| crystal | symmetry | theory | remark | ΔE_f [eV atom⁻¹] | experiment |
|---|---|---|---|---|---|
| Sc4C2Ge | R3m | r2SCAN+rVV10 | doubtful: it includes the strain energy of another functional's geometry | -0.3 | - |
| potassium dithioferrate | No. 15 | r²SCAN | - | -1.0 | - |
| PbV3O6(PO4) | No. 33 | r2SCAN+U | - | -2.3 | - |
| Cs3Li2Cl5 | No. 115 | r2SCAN+rVV10 | - | -2.2 | - |
| LiLaI2 | No. 187 | r2SCAN+rVV10 | - | -1.3 | - |
| KSn4(PO4)3 | F-43c | r2SCAN+rVV10 | - | -2.1 | - |
| Zr2GeO6 | No. 5 | r²SCAN | - | -3.0 | - |
| KAg2P4 | No. 139 | r²SCAN | - | -0.2 | - |
| Pd3PbBiS2 | R-3m | r²SCAN | - | -0.4 | - |
| CdSb7As | No. 156 | r2SCAN+rVV10 | - | 0.0 | - |
| FeV2Se4 | No. 109 | r²SCAN | - | -0.8 | - |
| iodine monobromide | No. 63 | rev-vdW-DF2 | - | -0.1 | IBr (Cmc21): formation enthalpy = -10.5 kJ/mol (298 K) |
| AgScO2 | P63/mmc | r²SCAN | - | -2.5 | - |
| 1T-lithium titanium disulfide | - | RPBE | - | -1.4 | - |
| NaYCl4 | No. 88 | r2SCANh | - | -2.4 | - |
| yttrium tetraboride | No. 127 | PBE | - | -0.6 | formation enthalpy = -261.7 kJ/mol (UB4 type, 298 K, reaction calorimetry with Pt) |
| barium orthotitanate | No. 139 | HSE06 | - | -3.1 | Ba2TiO4 (P21/c): formation enthalpy = -2243 kJ/mol, or -3.321 eV per atom |
| ScWO4 | No. 2 | r²SCAN | - | -2.9 | - |
| ε-nickel nitride | - | PET-OMat-S (machine-learned potential) | - | 0.0 | - |
| NaYPb | No. 216 | r2SCANh | - | -0.4 | - |
| ErMo2Al4 | No. 139 | r²SCAN | - | -0.4 | - |
| MgCoGa | No. 129 | r²SCAN | - | -0.1 | - |
| Tl2MnCr2O6 | P21/c | r2SCAN+rVV10 | - | -1.9 | - |
| BaCr(BO3)(CO3) | No. 161 | PBE | - | -2.2 | - |